At the r²SCAN level, NbW₂ (I4/mmm) shows a hyperbolic bandwidth of 0.00 eV and an average interband contribution to Im(ε) in the 800–2500 nm range of 41. At the PBEsol level, YIr₂Zn (R3m) shows a Debye temperature from elastic wave velocities of 253.8 K. At the r²SCAN level, Ti₂FeGa (P4/mmm) shows a spectral reflectance R(λ) at 450 nm of 50 %, a spectral reflectance R(λ) at 550 nm of 51 %, a spectral reflectance R(λ) at 633 nm of 53 % and a spectral reflectance R(λ) at 650 nm of 53 %. According to r2SCAN+rVV10 shifted to the HSE06 gap, PbVO3Cl (Pnma) has a threshold energy for direct absorption of 1 per micrometer of 3.33 eV, a theoretical absorption onset relative to the band gap of 0.16 eV, a threshold energy for direct absorption of 10 per micrometer of 3.44 eV, an α at 589 nm (direct transitions only) of 0.00 per μm and an ideal PCE at 0.5 μm absorber thickness (direct transitions only) of 2.0 %. At the r²SCAN level, Ni₂IrPt (R3̄m) shows a plasma energy of 5.93 eV, an rms band velocity at the Fermi level of 4.73 ×10⁵ m/s, a ρλ of 7.47 ×10⁻¹⁶ Ω m², a lowest Drude plasma frequency of 3.96 eV, a maximum plasma frequency of 6.70 eV and a resistivity–mean free path product along the best axis of 6.07 ×10⁻¹⁶ Ω m². According to r²SCAN, SrLaPt₂Zn₂ (P3̄m1) has a single-crystal elastic constant C11 of 110 GPa, a single-crystal elastic constant C12 of 102 GPa, a single-crystal elastic constant C13 of 49.9 GPa, a single-crystal elastic constant C33 of 69.8 GPa, a single-crystal elastic constant C44 of 21.0 GPa and a single-crystal elastic constant C14 of -1.4 GPa. At the r2SCAN+rVV10 level, Gd₅Bi₃ (P6₃/mcm) shows an elastic shear modulus of 30.1 GPa, an elastic modulus (E) of 77.4 GPa, a ν of 0.29, a ρ of 9.88 g/cc, a hydrostatic bulk modulus of 59.9 GPa and an A^U of 0.43. According to r2SCAN+rVV10 shifted to the HSE06 gap, Rb2YbBr4 (I4/mmm) has a theoretical absorption onset relative to the band gap of 0.60 eV, a threshold energy for direct absorption of 10 per micrometer of 4.13 eV, an α at 589 nm (direct transitions only) of 0.00 per μm and an ideal PCE at 0.5 μm absorber thickness (direct transitions only) of 4.9 %. At the r²SCAN level, U₃Np₂PuN₆ (C2/m) shows a magnetization M of 0.0 Bohr magnetons per atom. According to MACE-MPA-0 (machine-learned potential), Mo₄Rh₈Co₃Ir (Cm) has a heat of formation of -0.2 eV per atom. At the PBEsol level, a thin (100)-oriented layer of Fe₂Pd₃Ni (about 12 Å thick ({112} on the underlying tetragonal axes), with Mn for the outermost Fe) shows an average DOS within approximately ±0.2 eV of the Fermi level of 0.799 states/eV per atom, a spin polarisation of the electronic states near the Fermi level of -54.89 % and a max. atomic spin moment m_s of 4.012 μ_B. At the r2SCAN+rVV10 level, MgZn₄Te₅ (P3m1) shows a m_e* (DOS) of 0.14 m₀, a N_C (300 K) of 1.3e+18 per cm³, an energy offset of the second conduction band from the first of 0.04 eV, a hole effective mass of 0.96 m₀, a density-of-states mass m_d* for holes of 1.3 m₀ and an effective density of states in the valence band at 300 K of 3.7e+19 per cm³. According to r²SCAN, Sc₂IrCuAl₄ (Amm2) has a Fermi-level density of states g(E_F) in the presence of SOC of 0.38 per eV per atom and a cohesive energy with SOC of 4.80 eV per atom. At the r²SCAN level, Sr₂ScGaS₅ (Cmc2₁) (remark: signs depend on the cell's orientation) shows a second harmonic generation (SHG) coefficient d31 of -7.26 pm/V, a second harmonic generation (SHG) coefficient d32 of 4.89 pm/V and a second harmonic generation (SHG) coefficient d33 of 2.58 pm/V. At the PET-OMAD-S (machine-learned potential) level, Pb6CdS7 (I4/mmm) shows a lowest optical phonon frequency at Γ (imaginary shown as negative) of -53.63 1/cm. At the PBEsol level, Sn₃SeTe₂ (P3̄m1) (-0.5% uniaxial strain along [0001]) shows a cell volume per atom of 29 Å3/atom. According to r2SCAN with HSE06's shift, amorphous Ge28Te37Se35 (remark: a learned potential made the glass) has a refractive index n at λ = 1550 nm of 3.315. According to r²SCAN, GaAl₇N₈ (Cm) has a heat capacity per unit mass at 300 K of 0.665 J/g·K. According to r2SCAN+rVV10, Cu₂ZnSiS₄(010) grown on InSe(0001) (P6̄m2) has a work of interfacial separation of 0.257 J m⁻², a shortest interatomic distance across the interface of 3.45 angstrom and an interface dipole Δ of -0.0199 eV. At the MN12-L level, VPt (P2₁/m) shows an average DOS within approximately ±0.2 eV of the Fermi level of 1.019 states/eV per atom and a mean Fermi velocity ⟨v_F⟩ of 3.401 10⁵ m/s. According to r²SCAN, Ti₂Ir₃In (P4/mmm) has a Fermi-level DOS projected onto Ti 3d orbitals (per eV per Ti atom) of 0.88, a Fermi-level DOS projected onto Ir 5d orbitals (per eV per Ir atom) of 0.29, a Fermi-level DOS projected onto In 5s orbitals (per eV per In atom) of 0.042 and a Fermi-level DOS projected onto In 5p orbitals (per eV per In atom) of 0.086. At the r²SCAN level, Mg5Au2 (C2/c) shows a lightness in the CIE L*a*b* color space of 91, a colour parameter a* of 2, a CIE 1976 b* coordinate of 1 and a colour coordinate C* (CIELAB) of 2. At the PET-OMat-S (machine-learned potential) level, CsRbSe (P4₂/mmc) shows an elastic constant C44 of 3.78 GPa, a ν_VRH of 0.322, an isotropic aggregate V_P of 2.387 km s⁻¹, a polycrystalline transverse sound velocity of 1.222 km s⁻¹ and a Debye temperature from elastic wave velocities of 111.9 K. At the r2SCAN+rVV10 level, CsCd4As3 (P4/mmm) shows a cell volume per atom of 27 Å3/atom. As measured, CsCd4As3 (P4/mmm) has a volume of 27.29 Å³/atom (200 K, diffraction). At the r2SCAN+U level, CaVO₂ (R3̄m) shows a bulk modulus B of 148 GPa. According to r²SCAN, 99Ru Mössbauer spectroscopy of Sc₃CoRu₂Ga₃ (P6̄2m) has a Ru Mössbauer shift δ (w.r.t. Ru metal) of -0.04 mm/s, a Ru Mössbauer quadrupole coupling constant e²qQ of 0.31 mm/s, an EFG V_zz (Ru) of 4.06 ×10²¹ V/m² and an EFG asymmetry parameter η at the Ru site of 0.00. At the r2SCAN with HSE06 band edges level, N_Zn in Zn₄P₆N₁₂S (I4̄3m) shows a (2+/+) defect level above the top of the valence band of 1.17 eV, a (2+/+) defect level below the bottom of the conduction band of 4.66 eV, a (+/0) defect level above the top of the valence band of 1.73 eV, a (+/0) defect level below the bottom of the conduction band of 4.09 eV, a (0/−) defect level above the top of the valence band of 1.98 eV and a (0/−) defect level below the bottom of the conduction band of 3.85 eV. According to r2SCAN with HSE06 band edges, S on O's site in Ca2(Se2O5)(SeO3) (P-1) (site 2i at 0.25 0.07 0.96) (remark: further charges may be stable) has a FWHM at 300 K of the luminescence from electron capture by a centre of charge +2 of 0.80 eV. According to r²SCAN, Co₃SnB (Pm3̄m) has a site-resolved magnetic moment (Co) of 1.01 μ_B and a site-resolved magnetic moment (B) of -0.07 μ_B. At the r2SCAN+rVV10 level, K₂Ca₂US₆ (C2/m) shows a heat of formation of -1.8 eV per atom. At the HSE06 level, Y2CoPtB (P4/mmm) shows a cell volume per atom of 18 Å3/atom. At the r2SCAN with HSE06 band edges level, the ZnSe(110)/YPt₂ interface (remark: this method failed its lab check) shows an electron Schottky barrier of 0.80 eV and a hole Schottky barrier of 1.50 eV.